crystal, space group, case, functional, remark, result, expt.
CaO, I4/m, -, r²SCAN, -, electron density-of-states effective mass 1.10 m_e; density of states effective mass of holes mdh 2.36 m_e; minimum energy separation to the next conduction band for states near the CBM 1.15 eV; effective electron mass mn* in the direction of lowest mass 1.05 m_e; largest principal value of the conduction-band effective mass tensor 1.71 m_e; energy separation between the CBM and the opposite-spin conduction band edge 0.00 eV, "CaO (phase not stated): electron mass = 0.68 m_e (700 to 800 K, polaron, Hall mobility)"
Sc₂CF₂, R3̄m, -, CAM-B3LYP+SOC, -, theoretical electronic band gap 4.59 eV, -
RbYZnCl6, P-31c, -, r2SCAN+rVV10, -, electron effective mass 1.60 m_e, -
LaRhZn₄, F4̄3m, -, r²SCAN, -, conduction-band density-of-states effective mass 2.4 m_e; CB effective density of states at 300 K 9.5e+19 cm⁻³; energy offset of the second conduction band from the first 0.41 eV; mh 0.18 m_e; valence-band density-of-states effective mass 0.66 m_e; effective valence band density of states (300 K) 1.3e+19 cm⁻³, -
Ca₃SbO₆, R3̄, -, r²SCAN, -, ⟨q_Bader⟩(Ca) 1.60 e; ⟨q_Bader⟩(Sb) 3.05 e; ⟨q_Bader⟩(O) -1.31 e, -
TiCu₉, C2/m, -, r²SCAN, -, Ti 3d orbital occupancy per atom 3.1; occupied Ti 3d band center relative to the Fermi level -2.29 eV; Cu 3d orbital occupancy per atom 9.8; occupied Cu 3d band center relative to the Fermi level -3.18 eV, -
Eu5(BO3)3Cl, C2221, -, r²SCAN, -, spontaneous magnetization 1.57 T, -
Nb₃WRe, Cmcm, -, r²SCAN, -, unscreened plasma energy of the conduction electrons 6.17 eV; lowest principal unscreened plasma frequency 4.97 eV; lowest bulk plasmon energy 14.20 eV; −ε′/ε″ (633 nm) 0.09; opaque-surface solar absorptance α_sol 35 %; fraction of daylight transmitted by a 10-nm-thick film 16 %, -
Li2YCl5, Cmcm, -, HSE06, -, theoretical smallest direct gap 5.84 eV; theoretical band gap with SOC 5.72 eV, -
chalcopyrite AgAlSe₂, -, -, HSE06, -, theoretical electronic band gap 2.30 eV, band gap = 2.55 eV
VTe₂, P6₃mc, "(0001) biaxial strain, ε = +2.25%", r2SCAN+rVV10, doubtful, mean atomic volume 26.8 Å³ per atom, unstrained VTe2 (C2/m): volume = 24.47 Å³/atom (diffraction)
Sr₄P₂ClBr, P2/m, -, r²SCAN, -, static dielectric constant κ 12.0, -
β-MoNi₄, -, "(001) biaxial strain, ε = -3%", HSE06, -, density of states N(E) averaged over approximately EF ± 0.2 eV 0.665 states/eV per atom; strain energy per atom 17.73 meV atom⁻¹; average in-plane stress (tensile positive) -8.895 GPa, -
LaRhAl₄, Cmcm, -, r²SCAN, -, mean Bader basin volume V_Bader of La 22.2 Å3; mean Bader basin volume V_Bader of Rh 33.2 Å3; mean Bader basin volume V_Bader of Al 15.1 Å3, -
VClBr₃, Pmn2₁, at p = 2 GPa, rVV10, -, lowest zone-center optical phonon frequency (negative if imaginary) 34.52 cm^-1, -
Pd₂Au₃Sn₂, C2/m, -, r²SCAN, -, unscreened plasma frequency 5.37 eV; r.m.s. Fermi speed 8.08 ×10⁵ m/s; electrical resistivity times electron MFP 14.7 ×10⁻¹⁶ Ω m²; minimum plasma frequency 5.13 eV; largest intraband plasma frequency 5.76 eV; ρλ product along the best axis 13.2 ×10⁻¹⁶ Ω m², -